{"formula": "VCuSi", "sg": "Pnma, no. 62", "xc": "r2SCAN", "resistivity–mean free path product along the worst axis [×10⁻¹⁶ Ω m²]": 59.8}
{"formula": "BeZnS2", "sg": "I-42d, no. 122", "xc": "PBEsol+D3(BJ)", "remark": "doubtful: it includes the strain energy of another functional's geometry", "formation energy from the elements [eV atom⁻¹]": -1.02}
{"formula": "Rb2NpSnSe4", "sg": "P2/m, no. 10", "xc": "r2SCAN+rVV10", "mean Rb Bader volume [Å^3]": 28.8, "mean Np Bader volume [Å^3]": 21.1, "mean Sn Bader volume [Å^3]": 24.1, "mean Se Bader volume [Å^3]": 37.2}
{"formula": "MgLa2SiO6", "sg": "I4/m, no. 87", "case": "substitutional lithium on the magnesium site, 1-in-4 replacement", "xc": "HSE06", "remark": "doubtful", "net spin magnetisation per cell [μB]": 0.253, "largest local spin magnetic moment μ_spin [μB]": 0.018}
{"formula": "K2NaCo(CN)6", "sg": "P21/c", "xc": "r2SCAN", "average net Bader charge per K atom [e]": 0.90, "average net Bader charge per Na atom [e]": 0.90, "average net Bader charge per Co atom [e]": 1.01, "average net Bader charge per C atom [e]": 0.86, "average net Bader charge per N atom [e]": -1.48}
{"formula": "Fr2AcAgCl6", "sg": "Fm-3m", "xc": "HSE06", "computed minimum direct band gap [eV]": 5.28, "computed Eg (with SOC) [eV]": 4.57, "computed spin-orbit-corrected direct band-gap energy [eV]": 5.24}
{"formula": "kotoite (Mg3(BO3)2)", "case": "600 K", "xc": "r2SCAN", "phonon thermal conductivity in the a direction inside one 100 nm grain [W/m-K]": 5.7, "b-axis κph within one 100 nm crystallite [W/m-K]": 5.3, "lattice contribution to the thermal conductivity along c within one grain of size 100 nm [W/m-K]": 4.2}
{"formula": "Li6US6", "sg": "R-3m, no. 166", "xc": "r2SCAN", "valence-band separation Ev1 − Ev2 [eV]": 0.58}
{"formula": "YbZnSn", "sg": "P63mc, no. 186", "xc": "r2SCAN", "bare intraband plasma frequency ħω_p [eV]": 2.34, "minimum unscreened plasma energy over polarizations [eV]": 1.56, "position of the lowest plasmon resonance [eV]": 13.52, "solar absorptance of an opaque sample [%]": 48, "fraction of daylight transmitted by a 10-nm-thick film [%]": 12, "energy width ΔE of the hyperbolic window [eV]": 0.00}
{"formula": "PuGa4", "sg": "Imma", "xc": "r2SCAN", "net magnetization [μ_B/atom]": 0.00}
{"formula": "Cu3VO6", "sg": "Cmc21, no. 36", "case": "300 K", "xc": "r2SCAN", "upper cut-off frequency enclosing 50% of the integrated spectral thermal conductivity κ(ω) for 100 nm grains [1/cm]": 97}
{"formula": "alpha-Al2O3", "sg": "R-3c", "case": "C on O's site next to C on O's site", "xc": "r2SCAN", "remark": "C_O–C_O(-4) may not be converged; a level of C_O–C_O may be missing", "complex binding energy for C_{O} (q = -2) + C_{O} (q = -2) → (C_{O}-C_{O}) (q = -4) (positive if bound) [eV]": -0.24}
{"formula": "ScHf2NbC4", "sg": "P2/m", "xc": "r2SCAN", "shear modulus of elasticity [GPa]": 185, "E [GPa]": 441, "Poisson's ratio": 0.20, "density [g/cm^3]": 9.31, "bulk modulus of elasticity [GPa]": 241, "universal elastic anisotropy index": 0.02}
{"formula": "CsNaMn2Br6", "sg": "C2/c, no. 15", "xc": "r2SCAN+U+rVV10", "minimum manganese–bromine bond distance d_min [Å]": 2.46, "minimum sodium–bromine bond distance d_min [Å]": 2.92, "minimum cesium–bromine bond distance d_min [Å]": 3.56}
{"formula": "Sc5Ru6Si", "sg": "Immm, no. 71", "xc": "r2SCAN", "cell volume per atom [Å3/atom]": 15.5}
{"formula": "CuSeO4·H2O", "sg": "P-1", "xc": "r2SCAN", "cell volume per atom [Å3/atom]": 10.7, "experiment": "volume 10.67 Å³/atom (diffraction)"}
{"formula": "SrPd4P2", "sg": "P42/mnm, no. 136", "xc": "r2SCAN", "stiffness coefficient c11 [GPa]": 157, "stiffness coefficient c12 [GPa]": 94.2, "stiffness coefficient c13 [GPa]": 108, "stiffness coefficient c33 [GPa]": 182, "stiffness coefficient c44 [GPa]": 65.2, "stiffness coefficient c66 [GPa]": 34.7}
{"formula": "Zr2Pd3Al", "sg": "P63/mmc, no. 194", "xc": "r2SCAN", "bare intraband plasma frequency ħω_p [eV]": 3.29, "minimum unscreened plasma energy over polarizations [eV]": 2.79, "position of the lowest plasmon resonance [eV]": 14.66, "plasmonic figure of merit −ε′/ε″ at 633 nm": 0.19, "solar absorptance of an opaque sample [%]": 37, "fraction of daylight transmitted by a 10-nm-thick film [%]": 22}
{"formula": "RbMgPuTe3", "sg": "P21/m, no. 11", "xc": "r2SCAN+rVV10", "rubidium electric field gradient (Vzz) [×10²¹ V/m²]": 1.23, "electric field gradient asymmetry η at the rubidium nucleus": 0.63, "absolute value of the nuclear quadrupole coupling constant of rubidium [MHz]": 3.98, "Rb NQR frequency ν_NQR (highest line) [MHz]": 2.12, "magnesium electric field gradient (Vzz) [×10²¹ V/m²]": -0.64, "electric field gradient asymmetry η at the magnesium nucleus": 0.86}
{"formula": "β-GaSe", "sg": "P63/mmc", "case": "+1.5% uniaxial strain along [1-100]", "xc": "r2SCAN+D3(BJ)", "mean lateral strain ε_lat [%]": -0.336}
{"formula": "Ni3Cu", "sg": "R-3m", "xc": "r2SCAN", "copper electric field gradient (Vzz) [×10²¹ V/m²]": -0.33, "electric field gradient asymmetry η at the copper nucleus": 0.00, "absolute value of the nuclear quadrupole coupling constant of copper [MHz]": 1.77, "Cu NQR frequency ν_NQR (highest line) [MHz]": 0.883}
{"formula": "Cs2SiP2", "sg": "Ibam, no. 72", "xc": "r2SCAN0", "computed band gap Eg [eV]": 2.90}
{"formula": "K2ZnO2", "sg": "Ibam, no. 72", "xc": "r2SCAN", "density [g/cm^3]": 3.49, "formation energy with respect to competing phases [meV atom⁻¹]": -18, "E_coh per atom [eV atom⁻¹]": 3.25, "experiment": "density 3.36 g/cm³ (orthorhombic)"}
{"formula": "LaFeNi2", "sg": "P63/mmc, no. 194", "xc": "r2SCAN", "400–700 nm absorption cross section per volume of a sphere in water in the small-particle limit [μm²/μm³]": 14, "700–1350 nm absorption cross section per volume of a sphere in water in the small-particle limit [μm²/μm³]": 5.2}